{"compound": "NbAlBa4O8", "space_group": "P21/c, No. 14", "method": "r2SCAN", "stiffness matrix element C11 [GPa]": 144, "stiffness matrix element C12 [GPa]": 57.4, "stiffness matrix element C13 [GPa]": 49.1, "stiffness matrix element C22 [GPa]": 130, "stiffness matrix element C23 [GPa]": 66.4, "stiffness matrix element C33 [GPa]": 121}
{"compound": "Al2Zn3", "space_group": "R-3m, No. 166", "method": "r2SCAN", "stiffness matrix element C11 [GPa]": 120, "stiffness matrix element C12 [GPa]": 48.8, "stiffness matrix element C13 [GPa]": 84.8, "stiffness matrix element C33 [GPa]": 125, "stiffness matrix element C44 [GPa]": 65.1, "stiffness matrix element C14 [GPa]": 15.4}
{"compound": "InAgSc", "space_group": "P-62m, No. 189", "method": "r2SCAN", "stiffness matrix element C11 [GPa]": 151, "stiffness matrix element C12 [GPa]": 52.4, "stiffness matrix element C13 [GPa]": 70.7, "stiffness matrix element C33 [GPa]": 98.4, "stiffness matrix element C44 [GPa]": 62.2}
{"compound": "Mo4Sm2O15", "space_group": "P-1, No. 2", "method": "r2SCAN", "stiffness matrix element C11 [GPa]": 89.1, "stiffness matrix element C12 [GPa]": 39.3, "stiffness matrix element C13 [GPa]": 42.4, "stiffness matrix element C22 [GPa]": 111, "stiffness matrix element C23 [GPa]": 41.1, "stiffness matrix element C33 [GPa]": 124}
{"compound": "rock-salt BaO", "space_group": "Fm-3m, No. 225", "method": "r2SCAN", "stiffness matrix element C11 [GPa]": 132, "stiffness matrix element C12 [GPa]": 48.0, "stiffness matrix element C44 [GPa]": 34.5, "experiment": "C11 = 126 GPa, C12 = 48.1 GPa (single crystal, 293 K, ultrasonic), C44 = 34 GPa (single crystal, single-crystal ultrasonics)"}
{"compound": "NdK2P5O15", "space_group": "Cc, No. 9", "method": "r2SCAN", "stiffness matrix element C11 [GPa]": 84.4, "stiffness matrix element C12 [GPa]": 39.7, "stiffness matrix element C13 [GPa]": 37.0, "stiffness matrix element C22 [GPa]": 74.9, "stiffness matrix element C23 [GPa]": 28.7, "stiffness matrix element C33 [GPa]": 102}
{"compound": "NbVO4", "space_group": "P21/c", "method": "r2SCAN+U", "stiffness matrix element C46 [GPa]": -9.3}
{"compound": "Y6GeAs2S3", "space_group": "C2/m", "method": "r2SCAN", "stiffness matrix element C11 [GPa]": 187, "stiffness matrix element C12 [GPa]": 31.6, "stiffness matrix element C13 [GPa]": 32.0, "stiffness matrix element C22 [GPa]": 158, "stiffness matrix element C23 [GPa]": 66.7, "stiffness matrix element C33 [GPa]": 154}
{"compound": "GaAg2SrF8", "space_group": "P2/m, No. 10", "method": "r2SCAN", "stiffness matrix element C44 [GPa]": 1.9, "stiffness matrix element C55 [GPa]": 22.1, "stiffness matrix element C66 [GPa]": 22.2, "stiffness matrix element C15 [GPa]": -13.8, "stiffness matrix element C25 [GPa]": -2.9, "stiffness matrix element C35 [GPa]": -6.4}
{"compound": "RbVO2(SeO4)·3H2O", "space_group": "P21", "method": "r2SCAN", "stiffness matrix element C11 [GPa]": 120, "stiffness matrix element C12 [GPa]": 12.6, "stiffness matrix element C13 [GPa]": 22.5, "stiffness matrix element C22 [GPa]": 39.7, "stiffness matrix element C23 [GPa]": 17.8, "stiffness matrix element C33 [GPa]": 43.6}
{"compound": "Ni2SiP", "space_group": "Pbca, No. 61", "method": "r2SCAN", "stiffness matrix element C44 [GPa]": 69.1, "stiffness matrix element C55 [GPa]": 123, "stiffness matrix element C66 [GPa]": 77.2}
{"compound": "AlZn11Y", "space_group": "C2/m, No. 12", "method": "r2SCAN", "stiffness matrix element C46 [GPa]": 0.1}